Calculated properties

[r2SCAN with HSE06 band edges] crystalline Ir3Ru/ZrO2 (remark: a learned potential made the glass; doubtful): Schottky barrier height for holes = 3.147 eV
[HSE06 hybrid DFT] ε-Lu2S3: calculated Eg = 3.5 eV; vs lab value: band gap 3.2 eV
[r2SCAN meta-GGA] RuCoNiAl3 in P4mm, #99, -2% biaxial strain in the (001) plane: atomic volume = 12 Å^3/atom
[HSE06 hybrid DFT] VAu5 in P4/mmm, #123 (remark: not the ground state; doubtful): atomic volume = 17 Å^3/atom
[r2SCAN meta-GGA] La3Pt4Ga2 in C2/m: atomic volume = 22 Å^3/atom
[r2SCAN+rVV10] amorphous 71.8ZnO–28.2In2O3 (mol%) (remark: a learned potential made the glass; this method failed its lab check; its conductivities tend to be low): kAF (T = 100 K) = 0.459 W/(m K), kAF (T = 150 K) = 0.591 W/(m K), kAF (T = 200 K) = 0.679 W/(m K), kAF (T = 250 K) = 0.738 W/(m K), kAF (T = 400 K) = 0.826 W/(m K), kAF (T = 500 K) = 0.851 W/(m K)
[r2SCAN meta-GGA] SrRh2Ge2 in I4/mmm, #139, (116) face: work function = 3.5 eV
[r2SCAN+rVV10] Y2Se3 in Immm, #71: formation energy from the elements = -2.2 eV per atom